GaCuCa (C2/m, no. 12)
functional: r²SCAN
real part of the dielectric constant at a wavelength of 633 nm: -5.1
imaginary dielectric function ε_2(633 nm): 19

AlSc6As2Se3 (C2/m, no. 12)
functional: r²SCAN
volume per atom: 20.9 Å^3/atom

VW3C4 (Pmm2, no. 25)
functional: PET-OMat-S (machine-learned potential)
B_0: 351 GPa

VTi3GaSe8 (R3m, no. 160)
functional: r²SCAN
B_0: 58 GPa

ReZrSi (P-62m, no. 189)
functional: r²SCAN
abs. cross section per particle volume (small sphere in water, 400–700 nm): 6.9 μm²/μm³
abs. cross section per particle volume (small sphere in water, 700–1350 nm): 2.5 μm²/μm³

TaInMg2O6 (R3, no. 146), T/K = 600
functional: r²SCAN
frequency ω at which the normalized cumulative κ_L reaches 50%: 65 cm-1
frequency ω at which the normalized cumulative κ_L reaches 90%: 130 cm-1

AISe (AgInSe2) (Pna21, no. 33)
functional: r2SCAN+rVV10
density-of-states mass of conduction electrons: 0.072 m0
conduction-band effective DOS at 300 K: 4.9e+17 per cm³
energy offset of the second conduction band from the first: 1.28 eV
m_h*: 0.76 m0
m_h* (DOS): 0.98 m0
effective density of states at the valence band edge at 300 K: 2.4e+19 per cm³

K3RuO3 (Cmcm)
functional: r²SCAN
average volume of potassium atoms by Bader partitioning: 20.3 Å3
average volume of ruthenium atoms by Bader partitioning: 23.9 Å3
average volume of oxygen atoms by Bader partitioning: 17.8 Å3

Ni0.375Mg0.625MoO4 (P2/c, no. 13), random alloy
functional: r2SCAN+U
formation energy per atom: -2.15 eV per atom

SrLiC3O3N3 (C2/c, no. 15), T/K = 600
functional: r²SCAN
50% thermal conductivity accumulation frequency at 100 nm grain size: 67 cm-1
90% thermal conductivity accumulation frequency at 100 nm grain size: 219 cm-1

Pb2ZrTiO6 (I4mm)
functional: r²SCAN
Frohlich mass (hole): 0.58 m0
electron effective mass in the Fröhlich model: 1.3 m0

C14H13O5P (P-1, no. 2)
functional: r2SCAN+rVV10
per-atom electron population of the occupied O(2p) states: 4.8
mean energy of the filled oxygen 2p states measured from the valence band edge: -4.36 eV

AlGa2Y2N5 (R3m, no. 160)
functional: r²SCAN
volume per atom: 13.8 Å^3/atom

ε-elemental iron
functional: LDA
volume per atom: 9.5 Å^3/atom
expt.: Fe (Im-3m): volume = 11.64 Å³/atom (10 K, diffraction)

ThPb3Na2S6 (C2/m, no. 12)
functional: r2SCAN+rVV10
average electron effective mass: 0.43 m0

anorthite (CAS2) (P-1, no. 2), H interstitial
functional: HSE06
(+/-) defect level above the top of the valence band: 4.67 eV
(+/-) defect level below the bottom of the conduction band: 2.06 eV